formula	space group	case	functional	result	measured
cubic perovskite CsPbCl$_3$	-	-	DFT (PBE)	stiffness matrix element C33 48.8 GPa; stiffness matrix element C44 5.2 GPa; stiffness matrix element C66 5.2 GPa	C44 = 5.04 GPa (by ultrasound)
CoIr$_3$Sb$_4$Te$_4$	No. 146	(0001) biaxial strain, ε = +2.4%	HSE06 hybrid DFT	lowest zone-center optical phonon frequency (negative if imaginary) 91.73 cm^-1	-
CaPb$_4$S$_5$	No. 87	-	PET-OMat-S (machine-learned potential)	bulk elastic modulus 53 GPa	-
fresnoite-type Tl$_2$V$_3$O$_8$	-	-	r2SCAN+U	calculated lowest direct bandgap 1.72 eV	-
orthorhombic perovskite CaZrS$_3$	-	-	r2SCAN meta-GGA	pressure coefficient of the band gap dE_g/dP -7.5 meV/GPa; calculated volumetric deformation potential of the energy gap 0.55 eV; calculated direct band gap deformation potential ∂E$_g$,dir/∂ln V 0.55 eV; bulk modulus under hydrostatic loading 73.5 GPa	-
AgCd$_3$Hf$_3$F$_{20}$	No. 176	-	r2SCAN shifted to the HSE06 gap	refractive index at 589 nm (E ⊥ c) 1.52; refractive index n$_c$ at 589 nm 2.14	-
Y$_2$NiIrB$_2$N$_2$	No. 115	-	r2SCAN meta-GGA	average volume per atom 12.0 Å³/atom	-
Nb$_5$W$_4$Fe	No. 123	-	r2SCAN meta-GGA	density of states at the Fermi energy including spin-orbit interaction 0.58 per eV per atom; atomization energy per atom with SOC 6.68 eV atom⁻¹	-